- As1 Rb1 Te1 Zn2 (No. 107): r²SCAN with spin-orbit coupling r²SCAN valence-band split-off gap Δso 0.524 eV, r2SCAN spin splitting at the valence band maximum 0.000 meV, Rashba spin-orbit coupling strength at the top of the valence band in r2SCAN 0.02 eV Å, CBM spin splitting (r2SCAN) 0.000 meV, Rashba coupling strength αR at the bottom of the conduction band in r2SCAN 0.01 eV Å
- Hf1 Nb1 O6 Y1 (No. 7): DFT (PBE) ρ_calc 6.87 g/cc, cohesive energy of the solid 7.26 eV per atom
- Hg1 Te3 Zn2 (No. 119): vdW-DF-C09 enthalpy of formation -0.19 eV per atom
- NiAs2O6 (P-31m): DFT (PBE) largest site-resolved magnetic moment 1.60 μB, saturation magnetization 0.00 T, energy gain of the FM state over the most stable alternative spin configuration -20 meV per magnetic atom [observed: ordered moment 2.11 μB (for Ni, neutron powder diffraction)]
- I2 Pb1 (No. 62): r²SCAN+rVV10 cell volume per atom 38.2 Å³/atom [observed: I2 Pb1 (R-3m): volume 41.84 Å³/atom (diffraction)]
- Mg2 O3 Zn1 (No. 164): DFT (PBEsol) conduction-band effective mass 0.31 m_e
- Ca1 La2 O6 Zr1 (No. 14): HSE06 hybrid DFT calculated bandgap 6.13 eV
- LaCrSe3 (Pnma): r2SCAN meta-GGA largest site-resolved magnetic moment 2.93 μB, saturation magnetization 0.30 T, energy gain of the FM state over the most stable alternative spin configuration 7.1 meV per magnetic atom
- Al1 Lu3 N1 (No. 221): r2SCAN meta-GGA phonon-limited resistivity at 300 K along the most conductive direction (r2SCAN) 24.18 μΩ cm, resistivity anisotropy ρ_max/ρ_min (r2SCAN) 1, phonon-limited resistivity at 77 K from the Ziman formula (r2SCAN) 4.03 μΩ cm, phonon-limited temperature coefficient of resistivity α (r2SCAN, 300 K) 0.37 % per K, Drude scattering time τ at 300 K 16.8 fs, Drude plasma frequency calculated with r2SCAN 3.47 eV
- S1 Te1 W1 (No. 216): PET-OMAD-S (machine-learned potential) (remark: without LO-TO splitting) highest Γ-point phonon frequency 414 cm⁻¹
- Ni3Sn-type La3Al: DFT (PBEsol) cell volume per atom 29.3 Å³/atom
- Cs3Mg(PH2)2(PO4) (P21): r2SCAN meta-GGA cell volume per atom 21.4 Å³/atom
- CaAl2ThO6 (R32): r2SCAN meta-GGA ΔE vs. competing phases 32 meV per atom
- Ag1 I1 (No. 131): r2SCAN meta-GGA enthalpy of formation -0.22 eV per atom [observed: Ag1 I1 (phase not stated): formation enthalpy -61.84 kJ/mol, or -0.3205 eV/atom (298 K)]
- Si5 Sn1 (No. 119), biaxially strained by -1.5% in the (001) plane: DFT (PBEsol) ΔE vs. the undeformed cell 4.690 meV per atom, mean in-plane stress σ∥ (positive = tensile) -2.256 GPa
- As1 Te1 (No. 225): PBEsol with the coupling to phonons γ 4.50 mJ/(mol K²)
- B2 Cl1 La1 O4 (No. 2): r2SCAN meta-GGA (remark: without LO-TO splitting) highest Γ-point phonon frequency 1462 cm⁻¹
- ordered Cs0.5Rb0.5Te (No. 26): r2SCAN meta-GGA clamped-ion permittivity ε∞ computed with the r2SCAN functional 5.22
- H1 Li1 S1 (No. 40): DFT (PBE) ρ_calc 1.38 g/cc, ΔE vs. competing phases -23 meV per atom, cohesive energy of the solid 3.09 eV per atom [observed: H1 Li1 S1 (P42/mmc): density 1.38 g/cm³]
- MnOF2·2H2O (No. 12): r²SCAN+rVV10 ρ_calc 2.84 g/cc, ΔE vs. competing phases 59 meV per atom, cohesive energy of the solid 3.91 eV per atom
- Cl1 P1 Se1 (No. 14): HSE06+D3 calculated bandgap 2.87 eV
- rock-salt LaP (Fm-3m): DFT (PBEsol) isotropic shear modulus μ (Hill approximation) 45.96 GPa, Hill Young's modulus EH 115.2 GPa, second-order elastic constant C11 179.5 GPa, second-order elastic constant C12 26.82 GPa, second-order elastic constant C44 32.31 GPa, highest Γ-point phonon frequency of the simulation cell 222.1 cm⁻¹
- O2 Zr1 (No. 29), (001)-plane biaxial strain: -3%, cell clamped out of plane: DFT (PBEsol) conduction-band effective mass 1.04 m_e
- GaPH3I3 (R3): r²SCAN+D4 cell volume per atom 27.9 Å³/atom